Computed values

wurtzite cadmium telluride in P6<sub>3</sub>mc (+0.5% [0001] uniaxial strain) was studied in sX-LDA (remark: without LO-TO splitting), where its highest zone-center phonon frequency equals 148 cm-1. As measured, unstrained CdTe (F-43m) has a highest zone-centre phonon of 141 cm⁻¹ (Raman scattering). Within r2SCAN+rVV10, NH4TcO4 in I41/a (remark: without LO-TO splitting) is found to have a highest zone-center phonon frequency of 3371 cm-1. Within GGA-PBEsol, Ba2Ir in P63mc (remark: without LO-TO splitting) is found to have a highest zone-center phonon frequency of 109 cm-1. cadmium silicon phosphide (CdSiP<sub>2</sub>) in I-42d was studied in PBE0 (remark: without LO-TO splitting), where its highest zone-center phonon frequency equals 492 cm-1.